{"compound": "tetragonal YIn(AsO4)2", "space_group": "I-4m2", "system": "evaluated at temperature T = 600 K", "method": "r2SCAN", "lattice thermal conductivity [W/(m K)]": 3.0, "isotope-pure lattice thermal conductivity (LTC) [W/(m K)]": 3.0, "polycrystalline lattice thermal conductivity (100 nm grain size) [W/(m K)]": 2.6, "thermal diffusivity of the lattice [mm²/s]": 1.0, "constant-volume heat capacity [MJ/(m³ K)]": 2.98, "heat-capacity-weighted relative anharmonic linewidth (% of phonon frequency)": 4.8}
{"compound": "y-Y2Si2O7", "system": "evaluated at temperature T = 300 K", "experimental value": "Y2Si2O7 (C2/m): thermal conductivity 6.3 W/(m K) (polycrystal, 295 K, steady-state thermoreflectance)", "method": "r2SCAN", "phonon thermal conductivity along the a axis [W/(m K)]": 7.1, "lattice thermal conductivity along the b axis [W/(m K)]": 8.1, "c-axis phonon thermal conductivity kph [W/(m K)]": 7.2}
{"compound": "rhombohedral NiAl2GeO6", "space_group": "R3", "system": "evaluated at temperature T = 600 K", "method": "r2SCAN+U", "phonon thermal conductivity along the a axis [W/(m K)]": 8.5, "lattice thermal conductivity along the b axis [W/(m K)]": 8.5, "c-axis phonon thermal conductivity kph [W/(m K)]": 9.2}
{"compound": "manganite (MnO(OH))", "system": "evaluated at temperature T = 600 K", "method": "r2SCAN+U", "phonon thermal conductivity along the a axis [W/(m K)]": 8.5, "lattice thermal conductivity along the b axis [W/(m K)]": 4.4, "c-axis phonon thermal conductivity kph [W/(m K)]": 8.8}
{"compound": "orthorhombic KNa2BO3", "space_group": "Pmmn", "system": "evaluated at temperature T = 300 K", "method": "r2SCAN", "phonon thermal conductivity along the a axis [W/(m K)]": 2.6, "c-axis phonon thermal conductivity kph [W/(m K)]": 2.1}
{"compound": "tetragonal GaAlSb2", "space_group": "P-4m2", "system": "evaluated at temperature T = 600 K", "method": "r2SCAN+rVV10", "lattice thermal conductivity [W/(m K)]": 17, "isotope-pure lattice thermal conductivity (LTC) [W/(m K)]": 17, "polycrystalline lattice thermal conductivity (100 nm grain size) [W/(m K)]": 5.8, "thermal diffusivity of the lattice [mm²/s]": 12, "constant-volume heat capacity [MJ/(m³ K)]": 1.41, "heat-capacity-weighted relative anharmonic linewidth (% of phonon frequency)": 1.2}
{"compound": "triclinic RuP4", "system": "evaluated at temperature T = 600 K", "method": "r2SCAN", "phonon thermal conductivity along the a axis [W/(m K)]": 13, "lattice thermal conductivity along the b axis [W/(m K)]": 13, "c-axis phonon thermal conductivity kph [W/(m K)]": 12}
{"compound": "rhombohedral CaAl2As2", "space_group": "R-3m", "system": "evaluated at temperature T = 300 K", "method": "r2SCAN", "phonon thermal conductivity along the a axis [W/(m K)]": 15, "lattice thermal conductivity along the b axis [W/(m K)]": 15, "c-axis phonon thermal conductivity kph [W/(m K)]": 12}